## Ni<sub>3</sub>Co<sub>2</sub>La (Cmmm, No. 65)
r2SCAN results
formation energy: -0.12 eV atom⁻¹

## ZrBa<sub>2</sub>S<sub>2</sub>Te<sub>2</sub> (I4/mmm, No. 139)
PBEsol results
min. optical phonon freq. at Γ (imag. as negative): 50.69 cm⁻¹

## MoScLaO<sub>6</sub> (P312, No. 149)
r2SCAN results
average atomic basin volume of lanthanum from Bader analysis: 19.3 Å³
average atomic basin volume of scandium from Bader analysis: 8.2 Å³
average atomic basin volume of molybdenum from Bader analysis: 8.4 Å³
average atomic basin volume of oxygen from Bader analysis: 14.7 Å³

## amorphous Sn-Zn-In-O (cation ratio Sn:Zn:In = 55:30:15)
r²SCAN+rVV10 results
remark: a learned potential made the glass
dens.: 6.405 g/cm^3
E-modulus: 110.502 GPa
cation coordination number (mean): 5.362
avg. bond length: 2.064 Å
formation energy: -1.712 eV atom⁻¹

## SrLiAs (P4/nmm, No. 129)
PBEsol results
B<sub>0</sub>: 43 GPa

## AlRhSc<sub>4</sub> (F-43m, No. 216)
r2SCAN results
imaginary part of the interband dielectric function at 3 eV: 10
imaginary part of the interband dielectric function at 5 eV: 6.8

## Zn<sub>3</sub>Ag<sub>2</sub>Ca (P6/mmm, No. 191)
r2SCAN results
EFG V<sub>zz</sub> (Zn): 4.57 ×10²¹ V/m²
asymmetry parameter of the electric field gradient at Zn: 0.48
abs(C<sub>Q</sub>) for Zn: 13.5 MHz
highest zero-field quadrupole resonance frequency of the Zn nuclei: 3.88 MHz

## lutetium orthoniobate (C2/m, No. 12), at T = 300 K
r2SCAN results
isochoric heat capacity Cv: 2.17 MJ/(m³ K)
percentage ratio of third-order to harmonic forces under classical thermal sampling: 14

## Bi<sub>6</sub>PtNi<sub>2</sub> (P-31m, No. 162)
r²SCAN+rVV10 results
R at λ = 450 nm: 69 %
R at λ = 550 nm: 72 %
R at λ = 633 nm: 70 %
R at λ = 650 nm: 70 %

## MnS2 (R-3m), +2.4% biaxial strain in the (0001) plane
optB88-vdW results
net magnetic moment μ: 1.00 Bohr magnetons per atom

## TiLa<sub>8</sub>Sr<sub>2</sub>Si<sub>5</sub>O<sub>26</sub> (P1, No. 1)
r2SCAN results
net magnetic moment μ: 0.00 Bohr magnetons per atom

## TlKS (P2<sub>1</sub>/m, No. 11)
HSE06 results
calculated band gap E<sub>g</sub>: 2.19 eV

## RhYLiSb (F-43m, No. 216), with the lattice vectors of LiScRhSb
DD-r²SCANH results
calculated band gap E<sub>g</sub>: 1.32 eV

## TiNbPtAl5 (Pmm2)
PET-OMat-S (machine-learned potential) results
formation energy: -0.53 eV atom⁻¹

## gallium chloride (P-1, No. 2)
LDA results
remark: without LO-TO splitting
maximum zone-center phonon frequency (no LO-TO splitting): 452 cm⁻¹

## Co<sub>4</sub>Eu<sub>2</sub>GeSi<sub>3</sub> (P4mm, No. 99)
r2SCAN results
net magnetic moment μ: 0.01 Bohr magnetons per atom

## NbPbTl<sub>3</sub>O<sub>5</sub> (Cm, No. 8)
HSE06 results
V/N: 18.1 Å³/atom

## ruthenium monoaluminide (P4/mmm, No. 123)
r2SCAN results
density of states N(E) averaged over approximately E<sub>F</sub> ± 0.4 eV: 0.724 states/eV per atom
Voigt–Reuss–Hill shear modulus: 118.6 GPa
VRH-averaged elastic modulus E: 302.1 GPa
highest Γ-point phonon frequency of the simulation cell: 362.4 cm⁻¹
ν<sub>H</sub>: 0.274
polycrystalline P-wave velocity: 6.895 km/s
experiment: RuAl (Pm-3m): shear modulus 106 GPa (polycrystal, experimental column of Table 8), Young's modulus 267 GPa, Poisson's ratio 0.28 (polycrystal, experimental column of Table 8)

## BeZn<sub>3</sub>Se<sub>4</sub>(100) (P-43m, No. 215)
r2SCAN results
γ<sub>surf</sub>: 0.66 J/m^2

## Cu2SnSe2S (Cmc21)
r²SCAN with spin–orbit coupling results
remark: The undoped crystal's own electrons and holes change the coefficient by 10 μV/K or more up to 10¹⁹ per cm³ at 300 K, up to 10²⁰ at 600 K and up to 10²⁰ at 900 K, and the second set's often at heavier doping and lower temperature too. Those values, of which some even have their sign reversed, hang on the gap, and on giving electrons and holes the same relaxation time. r2SCAN usually makes a gap too narrow. HSE06 gives these bands a gap of 0.43 eV
intrinsic thermopower at 300 K: -78 μV K⁻¹
intrinsic thermopower at 600 K: -75 μV K⁻¹
intrinsic thermopower at 900 K: -69 μV K⁻¹

## Cu–Co–P glass (67 at.% Cu, 22 at.% Co and 11 at.% P)
r2SCAN results
remark: a learned potential made the glass; the alloy has partly unmixed; some cells are partly ordered
mass density ρ<sub>m</sub>: 8.42 g/cm^3

## TiCr<sub>2</sub>K<sub>2</sub>Se<sub>6</sub> (C2/m, No. 12)
r²SCAN+rVV10 results
net magnetic moment μ: 0.55 Bohr magnetons per atom

## Cu2O (Pn-3m), Mg on Cu's site next to N on O's site
HSE06 results
remark: Mg_Cu–N_O(+1) has rearranged away from the named sites; shallow levels aren't counted
q<sub>max</sub> (most positive stable charge): 1 e

## TlHgAsS3 (Cmce)
r²SCAN+rVV10 and r²SCAN results
Fröhlich coupling constant α for electrons: 1.61
electron polaron binding energy: 33 meV
polaron mass for electrons: 0.66 m_0
average LO phonon energy: 20 meV

## NbRhSr<sub>4</sub>O<sub>8</sub> (Cmmm, No. 65), at T = 300 K
r2SCAN results
κ<sub>lat</sub>: 3.4 W/mK
isotopically pure lattice thermal conductivity: 3.4 W/mK
lattice thermal conductivity at a crystallite size of 100 nm: 2.7 W/mK
lattice thermal diffusivity: 1.4 mm²/s
isochoric heat capacity Cv: 2.41 MJ/(m³ K)
C<sub>v</sub>-weighted anharmonic phonon linewidth as % of frequency: 3.5

## TlZnRuCl6 (P312)
r²SCAN+rVV10 results
in-plane electron effective mass m*<sub>ab</sub>: 7.5 m_0

## LaTi2Sn (Cmcm)
r2SCAN results
spontaneous magnetization: 0.10 T
degree of spin polarisation at the Fermi energy: -38 %

## La<sub>4</sub>N<sub>2</sub>SeS<sub>2</sub> (C2/m, No. 12)
r²SCAN+rVV10 results
shear elastic modulus: 24.0 GPa
E-modulus: 60.9 GPa
ν: 0.27
crystallographic density D<sub>x</sub>: 5.40 g/cm^3
hydrostatic bulk modulus: 29.9 GPa
universal anisotropy factor A<sub>U</sub>: 4.2

## Sn<sub>3</sub>W<sub>2</sub>S<sub>3</sub>Se<sub>7</sub> (P3m1, No. 156)
LDA results
calculated band gap E<sub>g</sub>: 0.00 eV

## Zn<sub>2</sub>SeS (R3m, No. 160)
HSE06 results
calculated band gap E<sub>g</sub>: 2.62 eV

## ZnPt<sub>3</sub>B(10-17) (R-3m, No. 166)
r2SCAN results
electron work function: 5.11 eV

## RbZnH<sub>2</sub>Se<sub>2</sub>O<sub>6</sub>Cl (P2/c, No. 13), Rb monovacancy
r²SCAN with HSE06 band edges results
remark: further charges may be stable
(0/-) defect level above the top of the valence band: 1.28 eV
(0/-) defect level below the bottom of the conduction band: 4.62 eV